[r²SCAN+rVV10, for the best-conducting or the mean polarisation] Zr4Si3Sb5 [P-4m2]: energy of the lowest plasmon for the best-conducting or the mean polarisation = 17.50 eV
[r²SCAN+rVV10] monoclinic Ga₂O₃: computed least direct gap = 3.07 eV [lab value: smallest direct gap = 4.9 eV (β, ARPES)]
[r²SCAN+rVV10] Lu₃O₃ICl₂ [C2/m, monoclinic]: volume = 20.1 Å³ per atom
[PW91] CaZn₂Sb₂ [P3̄m1, trigonal]: computed band gap = 0.00 eV [lab value: band gap = 0.26 eV (polycrystal, thermal gap from the Seebeck maximum)]
[EAM (force field)] D022 TaAl3 [I4/mmm] (remark: without LO-TO splitting): top optical phonon = 277 cm⁻¹
[DFT-r2SCAN] alpha-Ca, [001]–[110] shear strain: +1.5% (remark: doubtful): electron-phonon coupling constant λ = 0.125
[PBEsol with the coupling to phonons] Ba₂Bi [I4/mmm, tetragonal]: Sommerfeld coefficient γ = 6.99 mJ/(mol K²)
[r²SCAN+rVV10] Bi₄Br₃ [P3̄1m, trigonal]: energy of formation = -0.42 eV per atom